First-principles data

With r2SCAN+U, we obtain for CuNi2(PO4)2 [P-1] an energy of formation of -1.9 eV/atom. With DFT (r2SCAN), we obtain for Au6 Ca2 Pd1 [P-3m1] an energy of formation of -0.6 eV/atom. With r2SCAN+rVV10, we obtain for B2 Hf1 Na2 O6 [R-3] an energy of formation of -2.9 eV/atom. With r2SCAN+D3(BJ), we obtain for Se4 Ta1 V1 [P2/m] an energy of formation of -0.9 eV/atom. Calculations on tetragonal thallium monoselenide with PBE+D3 yield an energy of formation of -0.3 eV/atom. Experimentally, it has a formation enthalpy of -61.3 kJ/mol (298 K). Calculations on Ge2 Mg1 Na4 Se6 [C2] with DFT (r2SCAN) yield an energy of formation of -1.1 eV/atom. With N12, we obtain for Cd2 Zn1 Zr2 [I4/mmm] an energy of formation of -0.2 eV/atom. Calculations on Mn13 Pd7 Si1 [Imm2] with DFT (r2SCAN) yield an energy of formation of -0.4 eV/atom. With PBE0, we obtain for F6 K1 Li1 Pb1 [P-31c] an energy of formation of -2.5 eV/atom. Calculations on aluminum arsenite [R-3] with DFT (r2SCAN) yield an energy of formation of -2.3 eV/atom. With SCAN+rVV10, we obtain for Nb1 O10 V3 [Pm] an energy of formation of -2.6 eV/atom. With r2SCAN+U, we obtain for Co1 Mn1 O3 [R-3] an energy of formation of -1.7 eV/atom. With DFT (r2SCAN), we obtain for Ho2 Pb1 S4 [Pnma] an energy of formation of -1.9 eV/atom. With r2SCAN+rVV10, we obtain for C16H6Cl2N4 [P21/c] an energy of formation of 0.1 eV/atom. With vdW-DF2, we obtain for YAG (Y3Al5O12) [Ia-3d] an energy of formation of -3.7 eV/atom. As measured, Y3Al5O12 (Ia-3d) has a formation enthalpy of -7177 kJ/mol (298 K, calorimetry). Calculations on C12H24N2S2 [P-1] with SevenNet-l3i5+D3(BJ) (machine-learned potential) yield an energy of formation of -0.2 eV/atom.